Ga2Al3P5 (space group I-4m2), at 6 GPa by SCAN -> volume per atom 19.2 A^3/atom
vacancy-ordered double perovskite Cl6Cs2Te (space group Fm-3m) by r²SCAN -> volume per atom 32.7 A^3/atom [experiment: volume = 31.69 Å³/atom (diffraction)]
CCl6NSb (space group Cm) by r2SCAN+D4 -> volume per atom 31.6 A^3/atom
C2Cs2Pt (space group P-3m1) by r2SCAN+rVV10 -> volume per atom 28.4 A^3/atom [experiment: volume = 28.71 Å³/atom (diffraction)]
Al2Si4Tc3 (space group C2) by r²SCAN -> volume per atom 13.2 A^3/atom
face-centered cubic Au by LDA -> volume per atom 16.5 A^3/atom [experiment: volume = 16.96 Å³/atom (diffraction)]
Bi3Cs2Pd3 (space group P-6m2) by GGA-PBEsol -> volume per atom 33.5 A^3/atom
CGeTi2 MAX phase (space group P63/mmc) by GGA-PBEsol -> volume per atom 13.0 A^3/atom
Cu2HfP2 (space group P-3m1) by r²SCAN -> volume per atom 15.2 A^3/atom
GeTa (space group F-43m) by GGA-PBE -> volume per atom 25.1 A^3/atom
AlAs3Ga2 (space group I-4m2) by GGA-PBEsol -> volume per atom 22.8 A^3/atom
KNdPdO3 (space group C2/m) by r²SCAN -> volume per atom 15.6 A^3/atom [experiment: volume = 15.45 Å³/atom (294 K, diffraction)]
SiC (space group P3m1) by PET-MAD-S 1.6 (machine-learned potential) -> volume per atom 10.4 A^3/atom [experiment: SiC (24-layer polytype, R3m): volume = 10.37 Å³/atom (diffraction)]
CsNa2BO3 (space group Pmmn) by GGA-PBE -> volume per atom 15.0 A^3/atom [experiment: volume = 14.52 Å³/atom (diffraction)]
InSrZn (space group P63/mmc) by r²SCAN -> volume per atom 27.5 A^3/atom
tetragonal H2Ti, external pressure of 7.5 GPa by GGA-PBEsol -> volume per atom 6.6 A^3/atom [experiment: H2Ti (I4/mmm) at ambient pressure: volume = 7.25 Å³/atom (diffraction)]
MnO4ScTi (space group Imma) by r2SCAN+U -> volume per atom 12.0 A^3/atom
hexagonal B2Ta, uniaxial [11-20] strain of -1.2% by r²SCAN -> volume per atom 9.1 A^3/atom [experiment: unstrained B2Ta (P6/mmm): volume = 8.81 Å³/atom (diffraction)]
FeLiMo2O8 (space group C2/m) by r2SCAN+U -> volume per atom 13.1 A^3/atom [experiment: FeLiMo2O8 (P-1): volume = 13.14 Å³/atom (173 K, diffraction)]
hexagonal MoP, external pressure of 4 GPa by PET-OMAD-S (machine-learned potential) -> volume per atom 13.8 A^3/atom [experiment: MoP (P-6m2) at ambient pressure: volume = 14.35 Å³/atom (diffraction)]
BiCaRh (space group F-43m) by r²SCAN -> volume per atom 24.6 A^3/atom
alpha-Ge by GFN1-xTB (tight binding) -> volume per atom 24.4 A^3/atom [experiment: volume = 22.64 Å³/atom (298 K, diffraction)]
SrGaSnH (space group P3m1) by GGA-PBEsol -> volume per atom 21.2 A^3/atom [experiment: volume = 22.59 Å³/atom (diffraction)]
La2ZnPtO6 (space group R-3) by HSE -> volume per atom 12.5 A^3/atom
KTh2AsSe3 (space group Cc) by r²SCAN -> volume per atom 26.6 A^3/atom
C15 W2Zr, -0.5% equibiaxial strain in (110) by EAM (force field) -> volume per atom 18.4 A^3/atom [experiment: unstrained W2Zr (Fd-3m): volume = 18.36 Å³/atom (diffraction)]
Ag2F7Rb (space group C2/c), without spin polarization by r²SCAN -> volume per atom 16.5 A^3/atom
AsBa2BiO6 (space group Cmc21) by GGA-PBEsol -> volume per atom 18.5 A^3/atom
CsGa27Ge25Te26 (space group R3) by r2SCAN+rVV10 -> volume per atom 31.1 A^3/atom
layered CoLiO2, -1.5% equibiaxial strain in (0001) by PET-OMAD-S (machine-learned potential) -> volume per atom 7.7 A^3/atom [experiment: unstrained CoLiO2 (R-3m): volume = 8.06 Å³/atom (diffraction)]
ferroelectric Al3F19Pb5 by r²SCAN -> volume per atom 13.7 A^3/atom [experiment: volume = 13.38 Å³/atom (160 K, diffraction)]
AlNbO5Sr (space group C2/c) by r²SCAN -> volume per atom 13.3 A^3/atom